DFT results

Q: What does PET-OMAD-S (machine-learned potential) give for HfZr3Ni4Sn4 (P-43m)?
A: The directionally averaged linear coefficient of thermal expansion (CTE) at room temperature is 8.931 ppm/K, the Grüneisen parameter at room temperature is 1.606, the Cp at room temperature is 285.6 J/(mol K) and the S(298.15 K) is 385.9 J/(mol K).

In experiments on RbBr (Fm-3m) at ambient pressure, the linear thermal expansion coefficient is 37.7 10⁻⁶/K (300 K), the Grüneisen parameter is 1.47 (300 K), the heat capacity is 12.68 cal/(mol K) (298 K) and the standard entropy is 108.3 J/(mol K) (298.2 K, heat capacity integration).
Task: estimate the PET-OMAD-S (machine-learned potential) result for rock-salt RbBr (Fm-3m, #225) (at 1.5 GPa).
Answer: directionally averaged linear coefficient of thermal expansion (CTE) at room temperature 27.19 ppm/K, Grüneisen parameter at room temperature 1.543, Cp at room temperature 51.08 J/(mol K) and S(298.15 K) 102.18 J/(mol K)

Task: estimate the PET-OMAD-S (machine-learned potential) result for ZrSc3N4 (Pm-3m).
Answer: directionally averaged linear coefficient of thermal expansion (CTE) at room temperature 6.419 ppm/K, Grüneisen parameter at room temperature 1.445, Cp at room temperature 150.72 J/(mol K) and S(298.15 K) 119.44 J/(mol K)

Measurements on PbS (Fm-3m) find a linear thermal expansion coefficient of 20 10⁻⁶/K (rock-salt, 300 K), a heat capacity of 49.5 J/(mol K) (298 K) and a standard entropy of 91.2 J/(mol K) (298.15 K, evaluated compilation).
Q: What does LDA give for B1 PbS?
A: The directionally averaged linear coefficient of thermal expansion (CTE) at room temperature is 17.61 ppm/K, the Cp at room temperature is 49.88 J/(mol K) and the S(298.15 K) is 87.70 J/(mol K).

Task: estimate the GGA-PBEsol result for ordered Hf0.5Ti0.5H2 (P4/mmm, #123).
Answer: directionally averaged linear coefficient of thermal expansion (CTE) at room temperature 5.475 ppm/K, Grüneisen parameter at room temperature 1.211, Cp at room temperature 28.839 J/(mol K) and S(298.15 K) 33.90 J/(mol K)

Q: What does GGA-PBEsol give for rock-salt SrTe (Fm-3m)?
A: The directionally averaged linear coefficient of thermal expansion (CTE) at room temperature is 15.25 ppm/K, the Grüneisen parameter at room temperature is 1.456, the Cp at room temperature is 49.90 J/(mol K) and the S(298.15 K) is 91.70 J/(mol K).

In experiments on HfN (Fm-3m) at ambient pressure, the linear thermal expansion coefficient is 7 10⁻⁶/K, the heat capacity is 40.4 J/(mol K) and the standard entropy is 45 J/(mol K) (298 K).
Q: What does GGA-PBEsol give for B1 HfN (at 12 GPa)?
A: The directionally averaged linear coefficient of thermal expansion (CTE) at room temperature is 4.889 ppm/K, the Grüneisen parameter at room temperature is 1.723, the Cp at room temperature is 38.80 J/(mol K) and the S(298.15 K) is 41.58 J/(mol K).

Task: estimate the GGA-PBEsol result for B2 IrAl.
Answer: directionally averaged linear coefficient of thermal expansion (CTE) at room temperature 7.706 ppm/K, Grüneisen parameter at room temperature 2.061, Cp at room temperature 45.48 J/(mol K) and S(298.15 K) 54.76 J/(mol K)

Measurements on SiC (F-43m) find a linear thermal expansion coefficient of 4 10⁻⁶/K (β, polycrystal, 293 to 1273 K, CVD, theoretically dense), a heat capacity of 26.9 J/(mol K) (cubic, 298 K) and a standard entropy of 3.97 cal/(mol K) (cubic, 298 K). Measurements on SiC (phase not stated) find a Grüneisen parameter of 0.76 (high-temperature value, thermal expansion).
Q: What does GGA-PBEsol give for 3C-SiC (F-43m)?
A: The directionally averaged linear coefficient of thermal expansion (CTE) at room temperature is 2.344 ppm/K, the Grüneisen parameter at room temperature is 0.712, the Cp at room temperature is 27.30 J/(mol K) and the S(298.15 K) is 17.022 J/(mol K).

When NaCl (Fm-3m) is measured, the linear thermal expansion coefficient is 40 10⁻⁶/K (cubic, single crystal, 298 K), the Grüneisen parameter is 1.62 (298.15 K, thermodynamic), the heat capacity is 50.6 J/(mol K) (293 K) and the standard entropy is 72.5 J/(mol K) (halite, 298 K).
Q: What does PET-OMAD-S (machine-learned potential) give for NaCl?
A: The directionally averaged linear coefficient of thermal expansion (CTE) at room temperature is 37.06 ppm/K, the Grüneisen parameter at room temperature is 1.550, the Cp at room temperature is 50.36 J/(mol K) and the S(298.15 K) is 72.46 J/(mol K).

Q: What does PET-OMAD-S (machine-learned potential) give for Sr4H4Br3Cl (I4mm)?
A: The directionally averaged linear coefficient of thermal expansion (CTE) at room temperature is 25.65 ppm/K, the Grüneisen parameter at room temperature is 1.818, the Cp at room temperature is 233.5 J/(mol K) and the S(298.15 K) is 352.8 J/(mol K).

Q: What does PET-OMAD-S (machine-learned potential) give for V2MoB6 (R-3m, #166)?
A: The directionally averaged linear coefficient of thermal expansion (CTE) at room temperature is 4.650 ppm/K, the Grüneisen parameter at room temperature is 1.093, the Cp at room temperature is 143.64 J/(mol K) and the S(298.15 K) is 117.00 J/(mol K).

Q: What does PET-OMAD-S (machine-learned potential) give for ScAl3N4 (Cm)?
A: The directionally averaged linear coefficient of thermal expansion (CTE) at room temperature is 3.338 ppm/K, the Grüneisen parameter at room temperature is 0.723, the Cp at room temperature is 131.76 J/(mol K) and the S(298.15 K) is 99.44 J/(mol K).

Q: What does PET-OMAD-S (machine-learned potential) give for B4Sb3P (P-43m, #215)?
A: The directionally averaged linear coefficient of thermal expansion (CTE) at room temperature is 3.511 ppm/K, the Grüneisen parameter at room temperature is 0.638, the Cp at room temperature is 145.76 J/(mol K) and the S(298.15 K) is 155.44 J/(mol K).

In experiments on PbTe (Fm-3m), the linear thermal expansion coefficient is 19.8 10⁻⁶/K (298 K), the Grüneisen parameter is 2 (approximate value), the heat capacity is 50.7 J/(mol K) and the standard entropy is 110 J/(mol K) (298 K).
Q: What does GGA-PBEsol give for rock-salt PbTe?
A: The directionally averaged linear coefficient of thermal expansion (CTE) at room temperature is 18.08 ppm/K, the Grüneisen parameter at room temperature is 1.992, the Cp at room temperature is 50.96 J/(mol K) and the S(298.15 K) is 108.40 J/(mol K).

Experiment gives ScB2 (P6/mmm) a linear thermal expansion coefficient of 7.1 10⁻⁶/K (293 to 873 K, average over directions).
Q: What does PET-OMAD-S (machine-learned potential) give for AlB2-type ScB2 (P6/mmm, #191)?
A: The directionally averaged linear coefficient of thermal expansion (CTE) at room temperature is 5.330 ppm/K, the Grüneisen parameter at room temperature is 1.015, the Cp at room temperature is 49.38 J/(mol K) and the S(298.15 K) is 34.62 J/(mol K).

Task: estimate the LDA result for rock-salt ScAs (Fm-3m).
Answer: directionally averaged linear coefficient of thermal expansion (CTE) at room temperature 10.22 ppm/K, Grüneisen parameter at room temperature 1.524, Cp at room temperature 47.02 J/(mol K) and S(298.15 K) 57.20 J/(mol K)

Q: What does PET-OMAD-S (machine-learned potential) give for IrPd3 (Pm-3m, #221)?
A: The directionally averaged linear coefficient of thermal expansion (CTE) at room temperature is 10.24 ppm/K, the Grüneisen parameter at room temperature is 2.520, the Cp at room temperature is 97.20 J/(mol K) and the S(298.15 K) is 137.32 J/(mol K).

Q: What does GGA-PBEsol give for ordered GaAs0.25P0.75 (P-43m, #215)?
A: The directionally averaged linear coefficient of thermal expansion (CTE) at room temperature is 5.278 ppm/K, the Grüneisen parameter at room temperature is 0.719, the Cp at room temperature is 44.54 J/(mol K) and the S(298.15 K) is 55.78 J/(mol K).

Q: What does PET-OMAD-S (machine-learned potential) give for zinc-blende BeSe (F-43m, #216) (at 4 GPa)?
A: The directionally averaged linear coefficient of thermal expansion (CTE) at room temperature is 5.651 ppm/K, the Grüneisen parameter at room temperature is 0.785, the Cp at room temperature is 38.56 J/(mol K) and the S(298.15 K) is 42.30 J/(mol K).

In the lab, YAsO4 (I41/amd) shows a heat capacity of 120.75 J/(mol K) (single crystal, 298.15 K).
Q: What does GGA-PBEsol give for zircon-type YAsO4 (I41/amd)?
A: The directionally averaged linear coefficient of thermal expansion (CTE) at room temperature is 3.957 ppm/K, the Grüneisen parameter at room temperature is 0.672, the Cp at room temperature is 111.66 J/(mol K) and the S(298.15 K) is 114.72 J/(mol K).

Q: What does PET-OMAD-S (machine-learned potential) give for YHf2B6 (R-3m, #166)?
A: The directionally averaged linear coefficient of thermal expansion (CTE) at room temperature is 6.144 ppm/K, the Grüneisen parameter at room temperature is 1.408, the Cp at room temperature is 153.99 J/(mol K) and the S(298.15 K) is 134.01 J/(mol K).

Task: estimate the PET-OMAD-S (machine-learned potential) result for ordered Na0.25Li1.75Se (P-43m, #215).
Answer: directionally averaged linear coefficient of thermal expansion (CTE) at room temperature 25.11 ppm/K, Grüneisen parameter at room temperature 1.229, Cp at room temperature 68.64 J/(mol K) and S(298.15 K) 82.08 J/(mol K)

Q: What does PET-OMAD-S (machine-learned potential) give for ordered Zn0.5Cd0.5Te (P-4m2, #115)?
A: The directionally averaged linear coefficient of thermal expansion (CTE) at room temperature is 7.783 ppm/K, the Grüneisen parameter at room temperature is 0.777, the Cp at room temperature is 48.66 J/(mol K) and the S(298.15 K) is 87.68 J/(mol K).

In the lab, CsF (Fm-3m) at ambient pressure shows a Grüneisen parameter of 1.49 (298.15 K, thermodynamic), a heat capacity of 51.1 J/(mol K) (298 K) and a standard entropy of 92.8 J/(mol K) (298.15 K, evaluated compilation). In the lab, CsF (NaCl type, Fm-3m) at ambient pressure shows a linear thermal expansion coefficient of 32 10⁻⁶/K.
Task: estimate the GGA-PBE result for rock-salt CsF (at 1 GPa).
Answer: directionally averaged linear coefficient of thermal expansion (CTE) at room temperature 32.30 ppm/K, Grüneisen parameter at room temperature 1.699, Cp at room temperature 51.08 J/(mol K) and S(298.15 K) 93.36 J/(mol K)

As measured, Ge (Fd-3m) at ambient pressure has a Grüneisen parameter of 0.8 (298 K), a heat capacity of 23.4 J/(mol K) (293 K, listed as c_v) and a standard entropy of 31.09 J/(mol K) (298.15 K, evaluated compilation). As measured, Ge (cubic, Fd-3m) at ambient pressure has a linear thermal expansion coefficient of 6.1 10⁻⁶/K. As measured, Ge (diamond (A4), Fd-3m) at ambient pressure has a linear thermal expansion coefficient of 6 10⁻⁶/K (mean value). As measured, Ge (diamond cubic, Fd-3m) at ambient pressure has a linear thermal expansion coefficient of 5.75 10⁻⁶/K (298 K).
Q: What does GGA-PBEsol give for hexagonal-diamond Ge (P63/mmc, #194) (at 6 GPa)?
A: The directionally averaged linear coefficient of thermal expansion (CTE) at room temperature is 2.913 ppm/K, the basal-plane linear expansion coefficient α⊥ at room temperature is 2.593 ppm/K, the αc at room temperature is 3.551 ppm/K, the Grüneisen parameter at room temperature is 0.467, the Cp at room temperature is 22.82 J/(mol K) and the S(298.15 K) is 31.45 J/(mol K).

Q: What does GGA-PBEsol give for TaMo (Pm-3m, #221)?
A: The directionally averaged linear coefficient of thermal expansion (CTE) at room temperature is 5.600 ppm/K, the Grüneisen parameter at room temperature is 1.718, the Cp at room temperature is 48.28 J/(mol K) and the S(298.15 K) is 64.34 J/(mol K).

Task: estimate the PET-OMAD-S (machine-learned potential) result for ordered Sr0.5Ca0.5F2 (P4/mmm, #123).
Answer: directionally averaged linear coefficient of thermal expansion (CTE) at room temperature 19.21 ppm/K, Grüneisen parameter at room temperature 1.755, Cp at room temperature 69.15 J/(mol K) and S(298.15 K) 76.68 J/(mol K)

Q: What does GGA-PBEsol give for ordered CdSe0.25S0.75 (Cm, #8)?
A: The directionally averaged linear coefficient of thermal expansion (CTE) at room temperature is 2.903 ppm/K, the Grüneisen parameter at room temperature is 0.338, the Cp at room temperature is 46.84 J/(mol K) and the S(298.15 K) is 76.52 J/(mol K).

Task: estimate the PET-OMAD-S (machine-learned potential) result for Si4Ge3C (P-43m, #215).
Answer: directionally averaged linear coefficient of thermal expansion (CTE) at room temperature 4.513 ppm/K, Grüneisen parameter at room temperature 0.701, Cp at room temperature 164.72 J/(mol K) and S(298.15 K) 185.44 J/(mol K)

Q: What does PET-OMAD-S (machine-learned potential) give for fergusonite YNbO4?
A: The directionally averaged linear coefficient of thermal expansion (CTE) at room temperature is 8.940 ppm/K, the Grüneisen parameter at room temperature is 1.508, the Cp at room temperature is 116.40 J/(mol K) and the S(298.15 K) is 113.88 J/(mol K).

As measured, HfB2 (P6/mmm) has a linear thermal expansion coefficient of 5.5 10⁻⁶/K (AlB2 type, 298 to 1273 K), a heat capacity of 49.45 J/(mol K) (298 K) and a standard entropy of 10.2 cal/(mol K) (298 K).
Q: What does GGA-PBEsol give for hexagonal HfB2?
A: The directionally averaged linear coefficient of thermal expansion (CTE) at room temperature is 4.682 ppm/K, the Grüneisen parameter at room temperature is 1.364, the Cp at room temperature is 48.30 J/(mol K) and the S(298.15 K) is 41.34 J/(mol K).